When Sr2Ni9Ge (Cmmm, orthorhombic) is calculated with r2SCAN, the ΔEf is -0.08 eV/atom. When V2O5 (Pmmn) is measured, the formation enthalpy is -1551.3 kJ/mol (298 K). We ran HSE06+D3(BJ) on β-V2O5 (P21/m) and found that its ΔEf is -2.24 eV/atom. When C8H12N2NiO4S2 (P21, monoclinic) is calculated with r²SCAN+rVV10, the ΔEf is -0.38 eV/atom. When Ti2MoAlC2 (P3m1, trigonal) is calculated with r2SCAN, the ΔEf is -0.70 eV/atom. We ran MS-B86bl on AlBNAs (Pmm2, orthorhombic) and found that its ΔEf is -0.18 eV/atom. We ran r2SCAN on Pd8In2Te (P4/mmm, tetragonal) and found that its ΔEf is -0.47 eV/atom. We ran r2SCAN on LaNi6Ga6 (Immm, orthorhombic) and found that its ΔEf is -0.42 eV/atom. In experiments on Tl2O3 (Ia-3), the formation enthalpy is -390.6 kJ/mol (298 K). When cubic Tl2O3 (no spin) is calculated with r2SCAN, the ΔEf is -0.78 eV/atom. We ran revTPSS on olivine Tm2ZnS4 and found that its ΔEf is -1.73 eV/atom. When AgInSn (Pmc21, orthorhombic) is calculated with TM (remark: doubtful: it includes the strain energy of another functional's geometry), the ΔEf is -0.02 eV/atom. When ordered Ba1.5Ca0.5LaTe3 (C2/m, monoclinic) is calculated with r²SCAN+rVV10, the ΔEf is -1.96 eV/atom. When ordered KGaSTe0.5Se0.5 (Pm, monoclinic) is calculated with PET-MAD-S 1.6 (machine-learned potential), the ΔEf is -0.93 eV/atom. When Tl2BeSnTe4 (I-42m, tetragonal) is calculated with r²SCAN+rVV10, the ΔEf is -0.33 eV/atom. When Pd3Pb2S2 (R-3m) is calculated with r2SCAN, the ΔEf is -0.48 eV/atom. In experiments on Ti2Ag (I4/mmm), the formation enthalpy is -6.901 kJ/mol, or -0.02384 eV/atom (powder, direct synthesis calorimetry). We ran r²SCAN+D3 on Ti2Ag (I4/mmm) and found that its ΔEf is -0.04 eV/atom. We ran r²SCAN+U+rVV10 on Cu2VO3(AsO4) (Cm, monoclinic) and found that its ΔEf is -1.48 eV/atom. Measurements on CoGa3 (P42/mnm) find a formation enthalpy of -118 kJ/mol (by high-temperature direct synthesis calorimetry). When CoGa3 (P42/mnm, tetragonal) is calculated with vdW-DF-cx, the ΔEf is -0.27 eV/atom. When Bi2OF4 (C2/c, monoclinic) is calculated with r²SCAN+rVV10, the ΔEf is -2.40 eV/atom. When CsCu2NbTe4 (Pna21, orthorhombic) is calculated with r²SCAN+rVV10, the ΔEf is -0.59 eV/atom. In experiments on LaRh (Cmcm), the formation enthalpy is -113 kJ/mol (298 K, high temperature calorimetry). We ran LAK on LaRh (Cmcm) and found that its ΔEf is -0.73 eV/atom. When RbSbTe2 (R3m) is calculated with PBEsol, the ΔEf is -0.49 eV/atom. We ran r²SCAN+rVV10 on YBi3S6 (R-3, rhombohedral) and found that its ΔEf is -0.87 eV/atom. When ordered HgS0.25Se0.25Te0.5 (C2/m, monoclinic) is calculated with LAK (remark: doubtful: it includes the strain energy of another functional's geometry), the ΔEf is 0.22 eV/atom. We ran WC on FeCo3Al4 (P4/mmm) (remark: doubtful: it includes the strain energy of another functional's geometry) and found that its ΔEf is -0.56 eV/atom. In experiments on HgF2 (Fm-3m), the formation enthalpy is -422.6 kJ/mol (cubic, 298 K). We ran vdW-DF-cx on HgF2 (Fm-3m, cubic) and found that its ΔEf is -1.42 eV/atom. We ran r2SCAN on RbLiThO3 (Cmcm, orthorhombic) and found that its ΔEf is -2.87 eV/atom. Experiment gives ZnO (P63mc) a formation enthalpy of -348.3 kJ/mol (zincite, 298 K). We ran PBE+D3 on wurtzite ZnO and found that its ΔEf is -1.43 eV/atom. When MoNbCSn (P-3m1, trigonal) is calculated with HSE06 (remark: doubtful: it includes the strain energy of another functional's geometry), the ΔEf is -0.26 eV/atom. We ran r2SCAN on BaAl2Si2 (Cmcm, orthorhombic) and found that its ΔEf is -0.30 eV/atom. In experiments on CuN3 (I41/a), the formation enthalpy is 281 kJ/mol, or 0.728 eV/atom. We ran B3LYP on alpha-CuN3 and found that its ΔEf is 0.61 eV/atom. When C10H15N5O4 (P21, monoclinic) is calculated with r²SCAN+rVV10, the ΔEf is -0.33 eV/atom. We ran r²SCAN+rVV10 on Nb4P3N (Pmm2) and found that its ΔEf is -1.02 eV/atom.